Calculated properties

monoclinic Mg2Y2Cu in C2/c, no. 15, neutral magnesium vacancy, 30-site supercell
functional: r2SCAN
average outward displacement of the defect's nearest neighbors: -0.040 Å
largest displacement magnitude among host-lattice atoms: 0.419 Å

monoclinic GdCuI in C2/m, no. 12
functional: r2SCAN+rVV10
absolute local spin moment on Gd including SOC: 7.08 μ_B

orthorhombic Ca3Ni2P3 in Cmcm, no. 63
functional: r2SCAN
resistivity × MFP, worst axis: 45.3 ×10⁻¹⁶ Ω m²

C7H7N3O3 in Pmn21
functional: r2SCAN+rVV10
electron DOS mass mde: 12 m0
conduction-band effective DOS at 300 K: 1e+21 cm⁻³
energy separation between the two lowest conduction bands: 0.00 eV
effective mass (holes): 47 m0
mdh*: 27 m0
effective density of states in the valence band at 300 K: 3.6e+21 cm⁻³

Sr4Bi11 in P-1
functional: r2SCAN+rVV10
NN Bi–Bi separation: 3.22 Å
closest Sr–Bi contact distance: 3.44 Å

rhombohedral LaMg2Zn2In2 in R-3m, no. 166
functional: r2SCAN
size of the Mg NMR quadrupolar coupling CQ: 3.27 MHz
highest nuclear quadrupole resonance frequency of magnesium: 0.981 MHz
Vzz at the Zn nucleus: 6.77 ×10²¹ V/m²
asymmetry parameter η of the Zn EFG tensor: 0.00
size of the Zn NMR quadrupolar coupling CQ: 20.0 MHz
highest nuclear quadrupole resonance frequency of zinc: 5.99 MHz

orthorhombic Sr2LaGaO5 in Fmmm, no. 69, magnesium-for-gallium substitution
functional: r2SCAN with HSE06 band edges
number of unpaired electrons per defect of charge +1: 0.00
number of unpaired electrons per defect of charge 0: 1
number of unpaired electrons per defect of charge -1: 0.00

trigonal SrMg2As2 in P-3m1, no. 164
functional: GW (G0W0 from r2SCAN)
calculated band gap: 2.41 eV

tetragonal ordered Zr1.5Ti0.5Pd in P4mm, no. 99
functional: r2SCAN
Im ε_inter at ħω = 3 eV: 12
Im ε_inter at ħω = 5 eV: 9.2

hexagonal WS2 (tungsten disulfide) in P-6m2, no. 187
functional: r2SCAN+rVV10
calculated smallest direct gap: 1.91 eV
calculated Eg (with SOC): 1.15 eV
measured: WS2 (P-6m2): optical gap 2.02 eV (film, 1 layer, photoluminescence band centre); WS2 (P63/mmc): smallest direct gap 1.97 eV (roughly, as the A exciton's energy, at an unstated temperature, by spectroscopic ellipsometry, on exfoliated multilayer flakes)

monoclinic SrTiF5 in C2/c, no. 15
functional: r2SCAN+U
remark: elastically unstable
C46: -0.9 GPa

Pa-3 PtAs2(100) on Pa-3 RuSe2(100)
functional: r2SCAN+rVV10
work of separation: 2.71 J/m^2
closest atomic contact across the interface: 2.45 Å
potential step due to the interface dipole: 0.596 eV